Formula  Space group  experimental value  Method  Calculated band gap [eV]
Ba2B6O9(OH)4  P21  -  PBE0  7.92
cobalt orthogermanate (Co2GeO4)  R-3m, No. 166  Co2GeO4 (Fd-3m): optical gap 3.16 eV (at an unstated temperature, by diffuse reflectance spectroscopy)  GW (G0W0@r²SCAN)  2.18
YSc2AlN4  R-3m, No. 166  -  M06-SX  1.42
CsNO3  P31  -  HSE06  5.55